N4 Ta1 Ti2 Zr1 (space group P2/m, No. 10) by PBEsol+DMFT -> largest long-lived d-shell local moment in the paramagnetic state 0.122 μ_B, maximum instantaneous local moment of a d shell 1.445 μ_B, mass enhancement m*/m 1.118
Y3Ni2Ga9 (space group Immm) by r²SCAN -> average Bader charge of Y 1.60 e, average Bader charge of Ni -0.59 e, average Bader charge of Ga -0.40 e
Cu1 F12 O4 P2 S2 (space group Fdd2, No. 43) by r²SCAN -> distance to the convex hull 34 meV/atom, cohesive energy per atom 3.98 eV atom⁻¹, ρ 2.84 g cm⁻³
Al1 Co1 Zr1 (space group Pnma, No. 62) by r²SCAN -> G 40.4 GPa, Young's modulus 111 GPa, Poisson's ratio σ 0.38, ρ 6.29 g cm⁻³, bulk modulus under hydrostatic loading 148 GPa, universal anisotropy index A^U 3.7
Li2CdGeS4 (space group Pmn21), on the r2SCAN structure by an optimally tuned hybrid with spin-orbit coupling -> computed energy band gap 4.28 eV [expt.: band gap 3.05 eV (powder, diffuse reflectance)]
As1 Be1 Na1 (space group P63/mmc, No. 194) by r2SCAN shifted to the HSE06 gap -> computed excess of the optical onset over the energy gap 0.58 eV, optical absorption edge at 10 μm⁻¹ (direct transitions only) 2.65 eV, α_direct at λ = 589 nm 0.00 per μm, limiting efficiency of a 0.5-micrometre-thick solar cell based on the direct absorption spectrum 12.3 %
C11H6ClN4O3Re (space group P-1, No. 2) by r2SCAN+rVV10 -> computed lowest direct bandgap including spin-orbit interaction 1.51 eV
C2 N3 Nb4 W1 (space group P3m1, No. 156) by PBEsol -> density of states N(E) averaged over approximately EF ± 0.4 eV 0.334 states/eV per atom